| crystal | space group | case | functional | remark | result | lab value |
|---|---|---|---|---|---|---|
| rhombohedral MgPdF6(11-20)/rhombohedral TlBiTe2(10-11) heterojunction | - | - | r²SCAN+rVV10 with HSE06 band edges | - | valence band offset ΔEv (positive if lower in TlBiTe2) -3.49 eV; conduction band offset ΔEc (positive if lower in TlBiTe2) 0.548 eV | - |
| intermetallic La4Zn3Al | R-3m, rhombohedral | - | r2SCAN meta-GGA | - | n(La 5d) per atom summed over filled states 2.6; normalized first moment of the occupied La 5d projected density of states about EF -1.61 eV; n(La 4f) per atom summed over filled states 0.2; normalized first moment of the occupied La 4f projected density of states about EF -0.94 eV; n(Zn 3d) per atom summed over filled states 9.9; normalized first moment of the occupied Zn 3d projected density of states about EF -7.20 eV | - |
| intermetallic SrLa2Mg | Immm, orthorhombic | - | r2SCAN meta-GGA | - | ε1 at 633 nm -11; dielectric loss factor ε″ at 633 nm wavelength 17 | - |
| cobalt niobium silicide CoNb2Si2 | C2/m, monoclinic | - | optB88-vdW | - | theoretical bandgap energy 0.00 eV | - |
| intermetallic Lu2CuAl3 | P3m1, trigonal | - | rev-vdW-DF2 | - | mean density of states in a window of roughly ±0.2 eV centred on EF 0.478 states/eV per atom | - |
| SrAuGe3 | I4mm | - | DFT (PBEsol) | - | bulk modulus B0 75 GPa | - |
| barium hafnium titanium oxide Ba4HfTi3O12 | I4mm, tetragonal | (100) face, outermost layer Ba4O4, subsurface HfTi3O8, from the bulk band edges | r2SCAN meta-GGA | - | surface ionisation energy 3.18 eV | - |
| cubic diamond (C) | - | +3% biaxial strain in the (110) plane | r2SCAN meta-GGA | without LO-TO splitting | top zone-centre optical mode 1301 cm⁻¹ | unstrained C (diamond, Fd-3m): highest zone-centre phonon 1332 cm⁻¹ (single crystal, Raman) |
| intermetallic CrRh3 | Pm-3m, cubic | - | HSEsol | - | mean density of states in a window of roughly ±0.4 eV centred on EF 0.719 states/eV per atom; spin polarization P close to the Fermi level 19.85 %; maximum spin magnetic moment on a single atom 3.192 μB | - |
| intermetallic Zr13Ti2 | P-1, triclinic | - | r2SCAN meta-GGA | - | elastic tensor component C24 6.8 GPa; elastic tensor component C25 8.1 GPa; elastic tensor component C26 7.4 GPa; elastic tensor component C34 -3.2 GPa; elastic tensor component C35 -2.3 GPa; elastic tensor component C36 0.5 GPa | - |
| sodium samarium selenide NaSmSe2 | R-3m, rhombohedral | - | r²SCAN with spin–orbit coupling | - | number density of carriers of each sign without doping at 900 K 6.2e+14 cm⁻³ | - |
| Ba6Bi2PSe | P21/c | - | r²SCAN+rVV10 | - | net magnetization 0.10 μ_B/atom | - |
| intermetallic NbPt2 | Fd-3m, cubic | on the lattice of NbCo2 | PBEsol+DMFT | - | largest local d moment surviving at long times in the paramagnet 0.132 μB; maximum equal-time d-shell moment 1.733 μB; quasiparticle mass enhancement factor m*/mb 1.079 | - |
| PdBe12 | I4/mmm | - | r2SCAN meta-GGA | - | main component Vzz of the EFG tensor at Pd 1.77 ×10²¹ V/m²; EFG asymmetry (Pd) 0.00; Pd quadrupolar coupling magnitude 28.2 MHz; highest Pd NQR frequency 8.45 MHz | - |
| ruthenium molybdenum germanide Ru2MoGe | P4/mmm, tetragonal | - | r2SCAN meta-GGA | - | ε1 at 633 nm 0.67; dielectric loss factor ε″ at 633 nm wavelength 35 | - |
| vanadium niobium aluminum nitride V3NbAl2N2 | P3m1, trigonal | +3% biaxial strain in the (11-20) plane | DFT-LDA | - | mean density of states in a window of roughly ±0.2 eV centred on EF 0.648 states/eV per atom | - |
| GeSi5 | Imm2, orthorhombic | -0.75% uniaxial strain along [010] | GFN1-xTB (tight binding) | - | average volume per atom 22.3 Å³ per atom | - |
| stannite Cu2BeSnS4 | - | - | r2SCAN meta-GGA | - | average partial charge on copper by Bader partitioning 0.53 e; average partial charge on beryllium by Bader partitioning 1.67 e; average partial charge on tin by Bader partitioning 1.55 e; average partial charge on sulfur by Bader partitioning -1.07 e | - |
| thallium uranium neptunium sulfide Tl2UNpS6 | P21/c, monoclinic | - | r²SCAN+rVV10 | - | net magnetization 0.30 μ_B/atom | - |
| intermetallic Co4NiPtGa6 | I4/mmm, tetragonal | - | r²SCAN+rVV10 | - | E_form -0.28 eV/atom | - |
| silver palladium oxide Ag2PdO2 | Immm, orthorhombic | +2% biaxial strain in the (010) plane | r2SCAN meta-GGA | - | cell parameter a 3.074 angstrom; b 4.489 angstrom; c-axis length 10.13 angstrom; crystal density 8.409 g/cm³; average nearest-neighbour interatomic distance 2.133 angstrom; shortest bond length from Ag to its first coordination sphere 2.246 angstrom | Ag2PdO2 (Immm): a = 3.008 Å (X-ray powder diffraction, on the paper's own axes) |
| MnO | F-43m | - | r²SCAN+U | - | crystal density 4.46 g/cm³; E_hull (compound itself excluded from the hull) -56 meV atom⁻¹ | MnO (Fm-3m): density 5.4 g/cm³ (298 K) |
| Na4VO4(OH) | Pnma, orthorhombic | - | r2SCAN meta-GGA | - | dNN(O–H) 0.96 angstrom; dNN(V–O) 1.71 angstrom; dNN(Na–O) 2.29 angstrom | - |
| Cs2SiS3 | C2/m, monoclinic | +3% uniaxial strain along [100], other dimensions held | EV93 | - | effective mass of electrons 1.47 mₑ | - |